First-principles data

compound & space group & case & functional & result & expt. \\
\hline
Sr$_2$CaSn$_6$ & C2/m & - & r2SCAN meta-GGA & plasma frequency 2.85 eV; rms Fermi velocity 4.95 ×10⁵ m/s; resistivity times mean free path 32.5 ×10⁻¹⁶ Ω m²; lowest plasma frequency 1.85 eV; highest plasma frequency 3.27 eV; resistivity times mean free path along best axis 25.7 ×10⁻¹⁶ Ω m² & - \\
SrZnAsF & P4/nmm & As on the F site & r²SCAN with HSE06 band edges & transition level above valence band (+2/+1) 0.51 eV; transition level below conduction band (+2/+1) 0.99 eV; transition level above valence band (+1/0) 0.58 eV; transition level below conduction band (+1/0) 0.93 eV & - \\
C$_{16}$H$_{12}$F$_3$NO$_4$ & P$\bar{1}$ & - & HSE06 hybrid DFT & calculated band gap 2.7 eV & - \\
Na$_4$Pa$_3$NpN$_8$ & R$\bar{3}$m & - & r2SCAN meta-GGA & hole mass (in the ab plane) 4.1 m_e; hole mass (along c) 6.5 m_e & - \\
Pd$_5$Ga$_3$ & Pbam & - & DFT (PBEsol) & volume 14 Å³ per atom & volume = 14.35 Å³/atom (diffraction) \\
BiB$_2$O$_4$(OH) & P3$_1$ & - & r2SCAN meta-GGA & electronic permittivity 3.92; ionic permittivity 15.9; refractive index 1.98; birefringence 0.002; reflectance below the gap 0.108; electronic polarisability 10.2 Å³ per formula unit & - \\
Y2Pd3ZnGa4 & P-4m2 & - & r2SCAN meta-GGA & resistivity times mean free path along worst axis 26.0 ×10⁻¹⁶ Ω m² & - \\
Li$_2$MgI$_4$ & C2/m & - & PET-OMat-S (machine-learned potential) & formation energy -1.2 eV per atom & - \\